DFT results

When Al (Fm-3m) at ambient pressure is measured, the linear thermal expansion coefficient is 23.1 10⁻⁶/K (293 K), the heat capacity is 24.2 J/(mol K) (293 K) and the standard entropy is 28.3 J/(mol K) (298.15 K). When Al (fcc, Fm-3m) at ambient pressure is measured, the Grüneisen parameter is 2.17. Within DFT-PBEsol, α-Al (under 3 GPa) is found to have a mean linear thermal expansion coefficient at 300 K of 15.91 10⁻⁶/K, a mean Grüneisen parameter at 300 K of 1.913, a heat capacity at constant pressure at 300 K of 23.30 J/(mol K) and an entropy at 298.15 K of 25.18 J/(mol K).
Within a learned potential, quasi-harmonic to first order, at constant pressure, on a structure that the potential relaxed and DFT didn't, TcCdB₄ (space group Pbam, No. 55) is found to have a heat capacity at constant pressure at 300 K by a learned potential of 102.6 J/(mol K).
half-Heusler ScPtSb was studied in r2SCAN+rVV10, harmonic, at constant volume, where its harmonic heat capacity at 298 K by r2SCAN equals 70.5 J/(mol K).
Li2NiO3 (space group C2/m) was studied in a learned potential, quasi-harmonic to first order, at constant pressure, on a structure that the potential relaxed and DFT didn't, where its heat capacity at constant pressure at 300 K by a learned potential equals 108.0 J/(mol K).
Within r2SCAN, harmonic, Sr₂AlSbO₆ (space group R-3, No. 148) (element: Sb) is found to have a ratio of the lowest phonon gap's upper edge to its lower (1 if there is no gap) by r2SCAN of 1.02, a zero-point energy by r2SCAN of 64.7 meV per atom, a vibrational entropy at 298 K by r2SCAN of 200 J/(mol K), a mean frequency of Sb's vibrations by r2SCAN of 262 cm⁻¹ and a mean force constant of Sb by r2SCAN of 651 N/m.
Within PBEsol, quasi-harmonic to first order, at constant pressure, with the electrons' part, if any, Ac4Pb3 (space group I-43d) is found to have a heat capacity at constant pressure at 300 K by PBEsol of 177.1 J/(mol K).
Experimentally, CsI (B2, Pm-3m) has a heat capacity of 52.6 J/(mol K) (298.15 K). Experimentally, CsI (CsCl structure, Pm-3m) has a Grüneisen parameter of 2.01 (high-temperature limit). Experimentally, CsI (Pm-3m) has a linear thermal expansion coefficient of 50 10⁻⁶/K (298 to 323 K) and a standard entropy of 123.05 J/(mol K) (298.15 K). rocksalt CsI was studied in DFT-PBEsol, where its mean linear thermal expansion coefficient at 300 K equals 40.39 10⁻⁶/K, its mean Grüneisen parameter at 300 K equals 1.630, its heat capacity at constant pressure at 300 K equals 52.58 J/(mol K) and its entropy at 298.15 K equals 126.28 J/(mol K).
Measurements on KO3Nb (phase not stated) find a linear thermal expansion coefficient of 6 10⁻⁶/K (273 to 473 K, mean linear coefficient). Within DFT-PBEsol, rhombohedral perovskite KO₃Nb is found to have a lowest optical phonon at the zone centre (negative if imaginary) of 179.1 cm⁻¹, a mean linear thermal expansion coefficient at 300 K of 3.616 10⁻⁶/K, a thermal expansion coefficient across the c axis at 300 K of 4.133 10⁻⁶/K, a thermal expansion coefficient along the c axis at 300 K of 2.581 10⁻⁶/K, a mean Grüneisen parameter at 300 K of 0.554 and a heat capacity at constant pressure at 300 K of 100.70 J/(mol K).
In the lab, Ti (P6/mmm) at ambient pressure shows a linear thermal expansion coefficient of 8.36 10⁻⁶/K (polycrystal, 300 K, X-ray diffraction), a linear thermal expansion coefficient of 8.44 10⁻⁶/K (polycrystal, in the basal plane, 300 K, X-ray diffraction) and a linear thermal expansion coefficient of 8.25 10⁻⁶/K (polycrystal, along c, 300 K, X-ray diffraction). In the lab, Ti (hcp, P63/mmc) at ambient pressure shows a Grüneisen parameter of 1.2 (293 K) and a heat capacity of 25 J/(mol K) (300 K). Ti (space group P6/mmm) (at 12 GPa) was studied in PET-OMAD-S (machine-learned potential), where its lowest optical phonon at the zone centre (negative if imaginary) equals 113.3 cm⁻¹, its mean linear thermal expansion coefficient at 300 K equals 7.639 10⁻⁶/K, its thermal expansion coefficient across the c axis at 300 K equals 1.768 10⁻⁶/K, its thermal expansion coefficient along the c axis at 300 K equals 19.38 10⁻⁶/K, its mean Grüneisen parameter at 300 K equals 1.290 and its heat capacity at constant pressure at 300 K equals 23.07 J/(mol K).
Within DFT-PBEsol, TiAlN₂ (space group P-4m2, No. 115) is found to have a lowest optical phonon at the zone centre (negative if imaginary) of 250.3 cm⁻¹, a mean linear thermal expansion coefficient at 300 K of 3.781 10⁻⁶/K, a mean Grüneisen parameter at 300 K of 0.844, a heat capacity at constant pressure at 300 K of 73.20 J/(mol K) and an entropy at 298.15 K of 62.68 J/(mol K).
Within PBEsol, quasi-harmonic to first order, at constant pressure, ScHf3B2N3 (space group P3m1) is found to have a heat capacity at constant pressure at 300 K by PBEsol of 167.4 J/(mol K).
Sc₃PbC (space group Pm-3m, No. 221) was studied in DFT-PBEsol, where its lowest optical phonon at the zone centre (negative if imaginary) equals 126.3 cm⁻¹, its mean linear thermal expansion coefficient at 300 K equals 8.640 10⁻⁶/K, its mean Grüneisen parameter at 300 K equals 1.365, its heat capacity at constant pressure at 300 K equals 111.35 J/(mol K) and its entropy at 298.15 K equals 137.35 J/(mol K).